Compound & Symmetry & Case & Method & Remark & Result & expt. \\
\hline
La2Mo2O9 & P1 & holes & r2SCAN+SOC & The holes are so heavy that they may hop rather than move in bands, which the calculation assumes & thermoelectric power at 300 K and a carrier density of 1e+18 cm⁻³ 741 μV/K; thermoelectric power at 300 K and a carrier density of 1e+19 cm⁻³ 543 μV/K; thermoelectric power at 300 K and a carrier density of 1e+20 cm⁻³ 345 μV/K; thermoelectric power at 300 K and a carrier density of 1e+21 cm⁻³ 149 μV/K & - \\
vanadium zinc nitride V$_{2}$ZnN & P6$_{3}$/mmc, #194 & - & r²SCAN & - & V/N 12 Å³ per atom & - \\
Ba4YCu3O9 & Pm-3n & - & r²SCAN & - & principal EFG component V$_{zz}$ at the Ba site -6.89 ×10²¹ V/m²; barium electric field gradient (EFG) asymmetry parameter 0.00; absolute value of the nuclear quadrupole coupling constant of barium 39.3 MHz; highest pure quadrupole resonance frequency of barium 19.6 MHz; principal EFG component V$_{zz}$ at the Y site 0.00 ×10²¹ V/m²; principal EFG component V$_{zz}$ at the Cu site 5.98 ×10²¹ V/m² & - \\
cubic silicon diphosphate & Pa$\bar{3}$, #205 & - & AM05 & - & calculated min. direct gap 5.72 eV & - \\
thallium iron chromium fluoride Tl$_{2}$FeCrF$_{6}$ & I4/mmm, #139 & - & r2SCAN+U & - & magnitude of m$_{s}$(Fe) with SOC 3.41 Bohr magnetons; magnitude of m$_{s}$(Cr) with SOC 3.11 Bohr magnetons & - \\
lithium silver copper sulfide Li$_{2}$AgCuS$_{2}$ & Ibam, #72 & - & r²SCAN & - & absolute value of the nuclear quadrupole coupling constant of sulfur 4.27 MHz; highest pure quadrupole resonance frequency of sulfur 2.38 MHz & - \\
nickel cobalt silicide Ni$_{2}$CoSi & P2$_{1}$/m, #11 & - & r2SCAN+SOC & - & net spin magnetization 0.48 T & - \\
Hf-Co-Pd compound Hf$_{3}$Co$_{2}$Pd & P4/mmm, #123 & - & r²SCAN & - & average Bader volume of Hf 14.2 Å3; average Bader volume of Co 17.9 Å3; average Bader volume of Pd 21.5 Å3 & - \\
Fr2PdH4 & P42/mnm & - & r2SCAN+rVV10 & - & n(Pd 4d) per atom summed over filled states 9.3; DOS-weighted average of E − E$_{VBM}$ over occupied Pd 4d states -1.18 eV; n(H 1s) per atom summed over filled states 1.3; DOS-weighted average of E − E$_{VBM}$ over occupied H 1s states -1.68 eV & - \\
alpha-Fe2O3 & R-3c & - & r²SCAN & - & K$_{0}$ 211 GPa & bulk modulus = 231 GPa (powder, X-ray diffraction under hydrostatic compression below 30 kbar) \\
hafnium zirconium carbide Hf$_{4}$ZrC$_{4}$ & I4/m, #87 & - & r²SCAN & - & elastic modulus c$_{16}$ 7.8 GPa & - \\
Nb-Mn-Fe-Al compound NbMnFeAl & F$\bar{4}$3m, #216 & - & r²SCAN & - & elastic modulus c$_{11}$ 189 GPa; elastic modulus c$_{12}$ 121 GPa; elastic modulus c$_{44}$ 106 GPa & - \\
MnIrCu2 & I4/mmm & - & PBEsol+DMFT & - & max. long-lived d moment (PM state) 3.625 Bohr magnetons; maximum instantaneous local moment of a d shell 3.776 Bohr magnetons & - \\
Rb-Mg-Bi compound RbMgBi & P4/nmm, #129 & (100)-oriented surface, film thickness 9.9 Å & HSE06 & - & average nearest-neighbor distance ⟨d$_{NN}$⟩ 3.163 Å; geometric slab thickness excluding atomic radii 7.828 Å; closest atom–atom distance 2.850 Å & - \\
zirconium bismuth antimonide Zr$_{6}$Bi$_{2}$Sb & P$\bar{6}$2m, #189 & - & r²SCAN & - & elastic modulus c$_{11}$ 152 GPa; elastic modulus c$_{12}$ 99.1 GPa; elastic modulus c$_{13}$ 81.9 GPa; elastic modulus c$_{33}$ 142 GPa; elastic modulus c$_{44}$ 49.2 GPa & - \\
BiSiSe$_{3}$ & R$\bar{3}$, #148 & - & r2SCAN+SOC & The undoped crystal's own electrons and holes change the coefficient by 10 μV/K or more up to 10¹⁸ per cm³ at 600 K and up to 10¹⁹ at 900 K, and the second set's often at heavier doping and lower temperature too. Those values hang on the gap, and on giving electrons and holes the same relaxation time. r2SCAN usually makes a gap too narrow. HSE06 gives these bands a gap of 0.72 eV & undoped a-axis Seebeck coefficient at 300 K -616 μV/K; undoped a-axis Seebeck coefficient at 600 K -310 μV/K; undoped a-axis Seebeck coefficient at 900 K -171 μV/K; intrinsic Seebeck coefficient along the c axis at 300 K 480 μV/K; intrinsic Seebeck coefficient along the c axis at 600 K 390 μV/K; intrinsic Seebeck coefficient along the c axis at 900 K 350 μV/K & - \\